Simulation summary

| compound | space group | case | functional | result | measured |
|---|---|---|---|---|---|
| NiSe2 | P-3m1 | - | r2SCAN+rVV10 | energy above hull 5 meV/atom; cohesive energy 3.78 eV/atom; states at Fermi level 0.43 per eV per atom; unenhanced Sommerfeld coefficient 3.03 mJ/(mol K²); density 6.65 g/cm³ | NiSe2 (Pa-3): Sommerfeld coefficient = 8.49 mJ/(mol K²) (by heat capacity), density = 6.7948 g/cm³ (300 K) |
| Ba3Ag2Sn9 intermetallic | Immm | - | r2SCAN | energy above hull 102 meV/atom; cohesive energy 3.31 eV/atom; states at Fermi level 0.24 per eV per atom; unenhanced Sommerfeld coefficient 7.8 mJ/(mol K²); density 6.65 g/cm³; formation energy with spin-orbit coupling -0.363 eV/atom | - |
| SrCaNb2O6 (strontium calcium niobium oxide) | Pmn21 | - | PBEsol+DMFT | electronic heat capacity coefficient γ 12.23 mJ/(mol K²) | - |
| Co2PdNi3 | P2/m | - | PBEsol+DMFT | electronic heat capacity coefficient γ 152.70 mJ/(mol K²) | - |
| Rb2MoS4 (rubidium molybdenum sulfide) | Pnma | - | r2SCAN+rVV10 | vibrational entropy (50 K) 51.8 J/(mol K); vibrational entropy (100 K) 119.0 J/(mol K); vibrational entropy (200 K) 210.0 J/(mol K); vibrational entropy (298 K) 271.6 J/(mol K); vibrational entropy (600 K) 387.1 J/(mol K); vibrational entropy (1000 K) 474.6 J/(mol K) | - |
| Ca2Pd2Sb (calcium palladium antimonide) | C2/c | - | r2SCAN | energy above hull 34 meV/atom; cohesive energy 3.89 eV/atom; states at Fermi level 0.37 per eV per atom; unenhanced Sommerfeld coefficient 4.35 mJ/(mol K²); density 6.12 g/cm³; formation energy with spin-orbit coupling -0.906 eV/atom | - |
| Fe2HfIn intermetallic | Pmma | - | r2SCAN | energy above hull 102 meV/atom; cohesive energy 4.63 eV/atom; states at Fermi level 0.53 per eV per atom; unenhanced Sommerfeld coefficient 5.04 mJ/(mol K²); density 10.05 g/cm³; formation energy with spin-orbit coupling -0.106 eV/atom | - |
| La11Ru12C18 (lanthanum ruthenium carbide) | I-43m | - | r2SCAN | energy above hull 0.0 meV/atom; cohesive energy 6.56 eV/atom; states at Fermi level 0.46 per eV per atom; unenhanced Sommerfeld coefficient 44.7 mJ/(mol K²); density 7.43 g/cm³ | - |
| TiSnS3Se(1 1 0) slab | Imm2 | t_film = 5.0 Å | PBEsol+DMFT | electronic heat capacity coefficient γ 3.348 mJ/(mol K²) | - |
| BaLaAgTe2Se | Cmcm | - | r2SCAN+rVV10 | vibrational entropy (50 K) 51.0 J/(mol K); vibrational entropy (100 K) 124.8 J/(mol K); vibrational entropy (200 K) 219.0 J/(mol K); vibrational entropy (298 K) 276.6 J/(mol K); vibrational entropy (600 K) 380.4 J/(mol K); vibrational entropy (1000 K) 456.6 J/(mol K) | - |
| YRhNiIn intermetallic | Imm2 | - | PBEsol+DMFT | electronic heat capacity coefficient γ 9.500 mJ/(mol K²) | - |
| La2Bi intermetallic | I4/mmm | - | r2SCAN+rVV10 | vibrational entropy (50 K) 30.0 J/(mol K); vibrational entropy (100 K) 70.2 J/(mol K); vibrational entropy (200 K) 118.8 J/(mol K); vibrational entropy (298 K) 147.9 J/(mol K); vibrational entropy (600 K) 200.1 J/(mol K); vibrational entropy (1000 K) 238.2 J/(mol K) | - |
| La2Rh2Au intermetallic | P2/m | - | PBEsol+DMFT | electronic heat capacity coefficient γ 7.650 mJ/(mol K²) | - |
| Ta2PdSe2S4 | C2/m | - | r2SCAN+rVV10 | vibrational entropy (50 K) 28.8 J/(mol K); vibrational entropy (100 K) 84.6 J/(mol K); vibrational entropy (200 K) 189.0 J/(mol K); vibrational entropy (298 K) 265.5 J/(mol K); vibrational entropy (600 K) 414.0 J/(mol K); vibrational entropy (1000 K) 526.5 J/(mol K) | - |
| In5P3As2 | Imm2 | - | PBEsol | lowest optical phonon at the zone centre (negative if imaginary) 45.48 cm⁻¹; mean linear thermal expansion coefficient at 300 K 4.174 10⁻⁶/K; mean Grüneisen parameter at 300 K 0.536; heat capacity at constant pressure at 300 K 231.5 J/(mol K); entropy at 298.15 K 353.8 J/(mol K) | - |
| GaAlAs2 (gallium aluminum arsenide) | P21/m | - | PET-OMAD-S (machine-learned potential) | lowest optical phonon at the zone centre (negative if imaginary) 34.52 cm⁻¹; mean linear thermal expansion coefficient at 300 K 5.038 10⁻⁶/K; mean Grüneisen parameter at 300 K 0.555; heat capacity at constant pressure at 300 K 91.88 J/(mol K); entropy at 298.15 K 128.48 J/(mol K) | - |
| YCu2O4 (yttrium copper oxide) | C2/c | - | r2SCAN | isochoric heat capacity (50 K) 15.4 J/(mol K); isochoric heat capacity (100 K) 51.1 J/(mol K); isochoric heat capacity (200 K) 106.4 J/(mol K); isochoric heat capacity (298 K) 135.1 J/(mol K); isochoric heat capacity (600 K) 162.4 J/(mol K); isochoric heat capacity (1000 K) 170.1 J/(mol K) | - |
| GaAlO3 (gallium aluminum oxide) | R-3 | - | PBEsol | lowest optical phonon at the zone centre (negative if imaginary) 177.3 cm⁻¹; mean linear thermal expansion coefficient at 300 K 6.352 10⁻⁶/K; thermal expansion coefficient across the c axis at 300 K 5.807 10⁻⁶/K; thermal expansion coefficient along the c axis at 300 K 7.443 10⁻⁶/K; mean Grüneisen parameter at 300 K 1.380; heat capacity at constant pressure at 300 K 87.95 J/(mol K) | - |
| MnPdCu2 intermetallic | Pmmn | - | r2SCAN | energy above hull 79 meV/atom; cohesive energy 3.97 eV/atom; states at Fermi level 0.39 per eV per atom; unenhanced Sommerfeld coefficient 3.68 mJ/(mol K²); density 9.06 g/cm³ | - |
| Ba3Al4O9 | P-1 | - | r2SCAN | isochoric heat capacity (50 K) 62 J/(mol K); isochoric heat capacity (100 K) 133 J/(mol K); isochoric heat capacity (200 K) 230 J/(mol K); isochoric heat capacity (298 K) 291 J/(mol K); isochoric heat capacity (600 K) 363 J/(mol K); isochoric heat capacity (1000 K) 386 J/(mol K) | - |
| Y7Ge3N2 | Cmmm | - | r2SCAN | energy above hull 220 meV/atom; cohesive energy 5.22 eV/atom; states at Fermi level 0.47 per eV per atom; unenhanced Sommerfeld coefficient 13.3 mJ/(mol K²); density 5.59 g/cm³ | - |
| SrAu4Si (strontium gold silicide) | Cmcm | - | r2SCAN | energy above hull 61 meV/atom; cohesive energy 3.80 eV/atom; states at Fermi level 0.31 per eV per atom; unenhanced Sommerfeld coefficient 4.38 mJ/(mol K²); density 11.6 g/cm³; formation energy with spin-orbit coupling -0.451 eV/atom | - |
| Ni2VSe3 (nickel vanadium selenide) | P21/m | - | r2SCAN+rVV10 | energy above hull 52 meV/atom; cohesive energy 4.37 eV/atom; states at Fermi level 0.49 per eV per atom; unenhanced Sommerfeld coefficient 6.96 mJ/(mol K²); density 6.15 g/cm³ | - |
| CaAu2Zn9 intermetallic | I41/amd | - | r2SCAN | energy above hull 6 meV/atom; cohesive energy 2.13 eV/atom; states at Fermi level 0.30 per eV per atom; unenhanced Sommerfeld coefficient 8.4 mJ/(mol K²); density 8.66 g/cm³; formation energy with spin-orbit coupling -0.290 eV/atom | - |
| Nb5TcNi2B6 (niobium technetium nickel boride) | Cm | element: Tc | a learned potential, harmonic, on a structure that the potential relaxed and DFT didn't | ratio of the lowest phonon gap's upper edge to its lower (1 if there is no gap) by a learned potential 1.31; zero-point energy by a learned potential 67.1 meV per atom; vibrational entropy at 298 K by a learned potential 245 J/(mol K); mean frequency of Tc's vibrations by a learned potential 190 cm⁻¹; root-mean-square displacement of Tc along one axis at 298 K by a learned potential 0.052 Å | - |
| La4SbTe7 | P-4m2 | - | r2SCAN+rVV10 | energy above hull 1 meV/atom; cohesive energy 4.71 eV/atom; states at Fermi level 0.16 per eV per atom; unenhanced Sommerfeld coefficient 4.6 mJ/(mol K²); density 6.88 g/cm³; formation energy with spin-orbit coupling -1.606 eV/atom | - |
| Ca3Te2Se | Immm | - | r2SCAN+rVV10 | isochoric heat capacity (50 K) 57.6 J/(mol K); isochoric heat capacity (100 K) 109.2 J/(mol K); isochoric heat capacity (200 K) 137.4 J/(mol K); isochoric heat capacity (298 K) 144.0 J/(mol K); isochoric heat capacity (600 K) 148.2 J/(mol K); isochoric heat capacity (1000 K) 149.4 J/(mol K) | - |
| CaNi3(CO3)4 | R32 | - | r2SCAN+U | vibrational entropy (50 K) 16 J/(mol K); vibrational entropy (100 K) 72 J/(mol K); vibrational entropy (200 K) 202 J/(mol K); vibrational entropy (298 K) 312 J/(mol K); vibrational entropy (600 K) 564 J/(mol K); vibrational entropy (1000 K) 788 J/(mol K) | - |
| Y2Cu2GeSi | P-6m2 | - | r2SCAN | energy above hull 2 meV/atom; cohesive energy 4.85 eV/atom; states at Fermi level 0.35 per eV per atom; unenhanced Sommerfeld coefficient 4.98 mJ/(mol K²); density 5.95 g/cm³ | - |
| La2PdPt3As4 (lanthanum palladium platinum arsenide) | P-4m2 | - | r2SCAN | energy above hull 39 meV/atom; cohesive energy 5.10 eV/atom; states at Fermi level 0.26 per eV per atom; unenhanced Sommerfeld coefficient 6.1 mJ/(mol K²); density 10.65 g/cm³; formation energy with spin-orbit coupling -1.034 eV/atom | - |
| Ta4VFe3 intermetallic | I4/mmm | - | PBEsol+DMFT | electronic heat capacity coefficient γ 38.136 mJ/(mol K²) | - |
| Mo2CrRuN4 | P-3m1 | (10-10) surface, 7.3 Å film | PBEsol+DMFT | electronic heat capacity coefficient γ 41.928 mJ/(mol K²) | - |